At the r2SCAN, from the optical spectrum level, orthorhombic Ca2Cu2Ga in Immm shows a plasma energy of the free electrons of 4.46 eV.
According to r2SCAN, U2ReB6 in Pbam has a density of 12.48 g/cm³, an energy above competing phases of -20 meV/atom, a cohesive energy of 6.78 eV/atom and a states at Fermi level of 0.45 per eV per atom.
According to PBEsol, wurtzite CdS in P6_3mc (pressure: 2 GPa) has a hole mass (harmonic mean over directions) of 0.323 m_e. In the lab, CdS (P63mc) at ambient pressure shows a hole mass of 0.8 m_e (300 K).
At the PBE level, tetragonal LiTl2TaS4 in I-4 shows a theoretical band gap of 2.35 eV.
At the r2SCAN level, Ca2GdTaO6 double perovskite (remark: the magnetic order is undecided) shows a largest atomic moment of 6.84 μB, a magnetisation of 0.61 T and a lead of parallel spins over the best other order of 0.0 meV per magnetic atom.
At the r2SCAN level, hexagonal Sc3Ni2CuAl3 in P-6 shows an energy above competing phases of -13 meV/atom.
At the r2SCAN level, tetragonal SrScHO2 in P4/mmm shows an energy of formation of -2.67 eV per atom.
At the PBEsol level, fluorite-type LaH2 in Fm-3m shows a lattice constant a of 5.595 Å, a density of 5.344 g/cm³, a mean distance to the nearest neighbour of 2.423 Å, a shortest distance from H to its first shell of neighbours of 2.423 Å and a longest distance from H to its first shell of neighbours of 2.423 Å. Experiment gives it a = 5.663 Å and a density of 5.14 g/cm³ (fcc).
According to r2SCAN+U, monoclinic Co5F12 in P2/m (remark: the magnetic order is undecided) has a net moment of 0.06 μB per atom.
According to PET-OMAD-S (machine-learned potential), monoclinic AuCuAl2 in P2/m has a bulk modulus of 120 GPa.
At the r2SCAN+rVV10 level, Pb2BiI in I41/amd (no spin) shows a volume of 37.0 Å³ per atom.
According to r2SCAN, 3C-SiC in F-43m has a density of 3.22 g/cm³, an energy above competing phases of -299 meV/atom and a cohesive energy of 6.44 eV/atom. In experiments on it, the density is 3.2 g/cm³ (3C, 300 K) and the cohesive energy is 6.15 eV per atom (zincblende).
According to PBEsol, NaTl-type LiGa (remark: doubtful) has a resistivity at 300 K of 36.4 μΩ cm.
At the HSE06+D3 level, AlH3 in P63/mmc shows an energy of formation of 0.23 eV per atom. In the lab, AlH3 (R-3c) shows a formation enthalpy of -11.4 kJ/mol (powder, calorimetry).
According to PBEsol, trigonal ordered Mg0.5Zn0.5Te in P3m1 has an energy of formation of -0.59 eV per atom.
According to r2SCAN, tetragonal Li4PdF2 in I4/mmm has a net moment of 0.00 μB per atom.
At the r2SCAN+rVV10 level, rhombohedral ordered In0.5Ga0.5S in R3m shows a net moment of 0.00 μB per atom.
At the HSE06 level, tetragonal SrBe2N2 in I4/mcm shows a theoretical least direct gap of 3.18 eV and a density of 3.77 g/cm³.
According to SevenNet-0 (machine-learned potential), orthorhombic Pb2HfSnO6 in Pmm2 has a volume of 14.4 Å³ per atom.
At the r2SCAN+rVV10 level, monoclinic Hf2(CN2)N2 in C2/m shows a theoretical least direct gap of 2.24 eV.
At the r2SCAN+rVV10 level, rhombohedral LiBe2(BO3)Cl2 in R3 shows a density of 1.88 g/cm³, an energy above competing phases of 37 meV/atom and a cohesive energy of 5.47 eV/atom.
At the r2SCAN+rVV10 level, Hg2UO4 in Cmmm shows an energy of formation of -1.93 eV per atom.
According to r2SCAN, orthorhombic TlAgS in Pnma (gap: HSE06, wavelength: 589, thickness: 500) has a theoretical Kane energy of the transition across the least direct gap of 0.21 eV.
At the r2SCAN level, orthorhombic CsPb2S2F in Imm2 shows a volume of 27.9 Å³ per atom.
At the r2SCAN+rVV10 level, trigonal CsAu3S2 in P-3m1 shows a density of 7.84 g/cm³, an energy above competing phases of -30 meV/atom and a cohesive energy of 3.58 eV/atom.
According to PBEsol, cristobalite-like GeSe2 in I-42d has a theoretical smallest direct gap of 1.611 eV. Measurements on GeSe2 (P21/c) find a band gap of 2.5 eV (crystalline).
At the PET-OMat-S+D3(BJ) (machine-learned potential) level, an ultrathin sheet of triclinic NbSe2Br2 in P-1 (2L) shows a cleavage energy of 0.31 J/m².
According to r2SCAN, hexagonal PdP in P6_3/mmc has an energy of formation of -0.27 eV per atom.
According to HSE06@PBE, rhombohedral NaN3 (pressure: 1.5 GPa) has a theoretical smallest direct gap of 5.718 eV.
According to r2SCAN, of the electrons alone, at long wavelengths, rhombohedral CsSbF6 in R-3 has a refractive index of 1.426 and a birefringence of 0.012. As measured, CsSbF6 (R-3) has a refractive index of 1.406 (powder, at 589 nm, along c, grain immersion in white light).
At the r2SCAN level, HfTi2C3 in I4/mmm shows an elastic constant C33 of 523.0 GPa, an elastic constant C44 of 180.4 GPa, a Drude plasma energy (mean over directions) of 3.229 eV, a Drude plasma energy (in the basal plane) of 3.080 eV, a Drude plasma energy (along c) of 3.508 eV and a resistivity times mean free path, ρλ (mean over directions) of 28.65 10⁻¹⁶ Ω m².
At the r2SCAN+rVV10 level, tetragonal CsCu2F5 in I4_1md shows a largest atomic moment of 0.74 μB, a magnetisation of 0.00 T and a lead of parallel spins over the best other order of -33 meV per magnetic atom.